Values from experiment

Measurements on Ho7PtI12 (R-3, hexagonal axes, 60 atoms per cell, single crystal, 293 K, single-crystal X-ray diffraction) yield a volume of the conventional unit cell of 2218 Å³. Measurements on Tm2V2O7 (Fd-3m, 88 atoms per cell, neutron diffraction) yield a volume of the conventional unit cell of 991.9 Å³. Measurements on EuOF (rhombohedral, R-3m, Z = 6, hexagonal axes) yield a volume of the conventional unit cell of 252.7 Å³. Measurements on NbO (Pm-3m, Z = 3, diffraction) yield a volume of the conventional unit cell of 74.09 Å³.